Computed values

When CuMoF$_6$ (P$\bar{1}$) is calculated with r2SCAN+U shifted to the HSE06 gap, the theoretical offset of the absorption onset above the band gap is 0.07 eV, the direct-transition absorption onset at α = 10 × 10⁴ cm⁻¹ is 2.39 eV, the direct optical absorption coefficient α at λ = 589 nm is 0.00 per μm and the theoretical maximum power conversion efficiency of a 0.5 μm thick solar cell from direct absorption is 16.7 %.
We ran r2SCAN+rVV10 on TlCeHgTe$_3$ (Cmcm) and found that its mean atoms-in-molecules (AIM) charge on Tl is 0.53 e, its mean atoms-in-molecules (AIM) charge on Ce is 1.68 e, its mean atoms-in-molecules (AIM) charge on Hg is -0.02 e and its mean atoms-in-molecules (AIM) charge on Te is -0.73 e.
When Ag2ZnGeTe4 (I-4) is calculated with HSE06+D3, the B (HSE06) is 52 GPa, the shear modulus (HSE06) is 17 GPa, the HSE06 Young's modulus is 46 GPa, the Debye sound velocity v$_D$ is 1.859 km/s and the lowest shear modulus over all planes and directions is 9.7 GPa.
When electrons in PtHg4 (Im-3m) is calculated with r2SCAN + spin-orbit coupling (remark: The undoped crystal's own electrons and holes change the coefficient by 10 μV/K or more up to 10²¹ per cm³ at 300 K, up to 10²¹ at 600 K and up to 10²¹ at 900 K, and the second set's often at heavier doping and lower temperature too. Those values, of which some even have their sign reversed, hang on the overlap, and on giving electrons and holes the same relaxation time. HSE06 gives these bands no gap), the S (900 K, doping 1e+18 cm⁻³) is 39 uV/K, the S (900 K, doping 1e+19 cm⁻³) is 39 uV/K, the S (900 K, doping 1e+20 cm⁻³) is 39 uV/K and the S (900 K, doping 1e+21 cm⁻³) is 16 uV/K.
We ran PET-OMAD-S (machine-learned potential) on KLiTlAs (R3m) (on the lattice of KLiTlSb) and found that its elastic stiffness constant C$_{44}$ is 5.79 GPa, its ν$_{VRH}$ is 0.226, its polycrystalline P-wave velocity is 2.182 km/s, its speed of sound (shear waves, polycrystal) is 1.298 km/s and its elastic Debye temperature θ$_D$ is 135.9 K.
When Sr$_3$Hg$_2$P$_4$ (C2/m) is calculated with GGA-PBEsol, the E$_f$ is -0.75 eV atom⁻¹.
When K$_3$TmV$_2$O$_8$ (P$\bar{3}$m1) is calculated with r²SCAN, the average volume per atom is 16.0 Å3/atom. When it is measured, the volume is 16.29 Å³/atom (293 K, diffraction).
When nitrogen incorporated on the oxygen sublattice adjacent to lithium incorporated on the zinc sublattice in wurtzite zinc(II) oxide is calculated with r²SCAN (remark: at or just beyond a band edge in HSE06), the E(-1/-2) - E$_{VBM}$ is 1.84 eV.
When Cs3PaSn2S6 (C2/m) is calculated with r2SCAN+rVV10, the conduction-band density-of-states effective mass is 10 m0, the N$_C$ (300 K) is 7.9e+20 cm^-3, the gap to the next-higher conduction band is 0.06 eV, the hole mass is 0.91 m0, the hole density-of-states effective mass is 2.1 m0 and the N$_v$ at 300 K is 7.8e+19 cm^-3.
We ran TM on HfFe$_2$Al (Pm$\bar{3}$m) (remark: doubtful: it includes the strain energy of another functional's geometry) and found that its relative energy E$_{rel}$ (reference: Fm$\bar{3}$m ordering) is 48.88 meV atom⁻¹.
We ran r2SCAN+rVV10 on the single-layer SnO/ZrSiTe interface and found that its work of separation without relaxation is 0.397 J/m^2, its out-of-plane spacing between the 2D layer and the electrode is 2.81 Å, its contact work function is 4.86 eV and its vacuum level (VL) shift due to the added sheet is -0.598 eV.
When LiRhSnO$_4$ (Imma) is calculated with HSE, the theoretical energy band gap is 3.40 eV.